When Ti7Br16 (P21/c, monoclinic) is calculated with r²SCAN+U+rVV10, the magnetization is 0.074 T.
When InPtCa2O6 (P21/c, monoclinic) is calculated with r2SCAN, the magnetization is 0.085 T and the spin polarization at the Fermi level is -55 %.
When Rh4YLa2Sb3 (P-4m2, tetragonal) is calculated with r2SCAN, the magnetization is 0.050 T and the spin polarization at the Fermi level is 36 %.
We ran r2SCAN on Fe6NiGa2 (Immm) and found that its magnetization is 1.76 T and its spin polarization at the Fermi level is -47 %.
When In2SrBa4 (R-3m, rhombohedral) is calculated with r2SCAN, the magnetization is 0.022 T and the spin polarization at the Fermi level is 21 %.
We ran r2SCAN on Sc8PtZn2 (C2/m) and found that its magnetization is 0.071 T and its spin polarization at the Fermi level is -3 %.
When WCs3Br8 (Cmc21, orthorhombic) is calculated with r²SCAN+U+rVV10, the magnetization is 0.026 T.
When PtCoMg4La2 (Amm2, orthorhombic) is calculated with r2SCAN, the magnetization is 0.081 T and the spin polarization at the Fermi level is -13 %.
When FePd5Pt6 (Immm) is calculated with r2SCAN, the magnetization is 0.46 T and the spin polarization at the Fermi level is -30 %.
When Ni7Co2 (P-31m, trigonal) is calculated with r2SCAN, the magnetization is 1.08 T and the spin polarization at the Fermi level is -73 %.
We ran r2SCAN on La5Ni (Cm) and found that its magnetization is 0.006 T and its spin polarization at the Fermi level is 3 %.
Measurements on FeMnB2 (alloy, Pnma) find a saturation moment per atom of 0.6816 μB (magnetometry). We ran r2SCAN on FeMnB2 (P21/m, monoclinic) and found that its magnetization is 1.48 T and its spin polarization at the Fermi level is -17 %.